[lab-measured] CsMo3Br3Cl4 (P31c, Z = 4, diffraction): unit-cell volume = 1288 Å³, or 29.28 Å³ per atom
[lab-measured] CuTe (Pmmn, 4 atoms per cell, diffraction): unit-cell volume = 85.49 Å³, or 21.37 Å³ per atom
[lab-measured] H4C5NClO2 (Pna21, 52 atoms per cell, 100 K, diffraction): unit-cell volume = 544.2 Å³, or 10.47 Å³ per atom
[lab-measured] CoC4N14H6 (P-1, Z = 1, 293 K, diffraction): unit-cell volume = 263.2 Å³, or 10.53 Å³ per atom
[lab-measured] MnSnRh2 (Fm-3m, Z = 4, diffraction): unit-cell volume = 244.4 Å³, or 15.27 Å³ per atom
[lab-measured] HoFe4Cu3O12 (Im-3, 40 atoms per cell, 300 K, diffraction): unit-cell volume = 391.2 Å³, or 9.78 Å³ per atom
[lab-measured] WS2 (2H, P63/mmc, Z = 2): unit-cell volume = 105.4 Å³, or 17.57 Å³ per atom
[lab-measured] MnS (α, B1, Fm-3m, 8 atoms per cell, above Néel temperature): unit-cell volume = 142.5 Å³, or 17.81 Å³ per atom
[lab-measured] HgS (cinnabar type (B9), P3121, 6 atoms per cell): unit-cell volume = 142.7 Å³, or 23.78 Å³ per atom
[lab-measured] AlAs (zincblende, F-43m, Z = 4, 291 K): unit-cell volume = 181.3 Å³, or 22.67 Å³ per atom
[lab-measured] Ba3P2O8 (R-3m, hexagonal axes, 39 atoms per cell, diffraction): unit-cell volume = 567 Å³, or 14.54 Å³ per atom
[lab-measured] Hg3B2O6 (R-3c, hexagonal axes, 66 atoms per cell, 293 K, diffraction): unit-cell volume = 894.1 Å³, or 13.55 Å³ per atom
[lab-measured] ZrSnIr (P-62m, Z = 3, diffraction): unit-cell volume = 169.9 Å³, or 18.88 Å³ per atom
[lab-measured] Ba2CrO4 (Pna21, Z = 4, diffraction): unit-cell volume = 469.4 Å³, or 16.76 Å³ per atom
[lab-measured] CdSnP2 (I-42d, Z = 4): unit-cell volume = 401 Å³, or 25.06 Å³ per atom
[lab-measured] Zn2(VO)(PO4)2 (I4cm, Z = 4, powder X-ray diffraction): unit-cell volume = 719.6 Å³, or 12.85 Å³ per atom
[lab-measured] CoSb3 (skutterudite, Im-3, 32 atoms per cell, 298 K): unit-cell volume = 737.5 Å³, or 23.05 Å³ per atom
[lab-measured] MgCr2O4 (cubic normal spinel, Fd-3m, Z = 8, 300 K, powder XRD): unit-cell volume = 580.9 Å³, or 10.37 Å³ per atom
[lab-measured] Co9S8 (cobalt pentlandite, Fm-3m, 68 atoms per cell): unit-cell volume = 991.9 Å³, or 14.59 Å³ per atom
[lab-measured] V4GaS8 (R3m, hexagonal axes, 39 atoms per cell, diffraction): unit-cell volume = 671.8 Å³, or 17.23 Å³ per atom
[lab-measured] Lu2Fe14B (P42/mnm, 68 atoms per cell, diffraction): unit-cell volume = 896.3 Å³, or 13.18 Å³ per atom
[lab-measured] GeBi2O5 (Pnma, 32 atoms per cell, diffraction): unit-cell volume = 440.9 Å³, or 13.78 Å³ per atom
[lab-measured] YFe2Si2 (I4/mmm, 10 atoms per cell, powder X-ray diffraction): unit-cell volume = 153.1 Å³, or 15.31 Å³ per atom
[lab-measured] Hg (β (body-centered tetragonal), I4/mmm, 2 atoms per cell, phase formed below 79 K): unit-cell volume = 45.09 Å³, or 22.54 Å³ per atom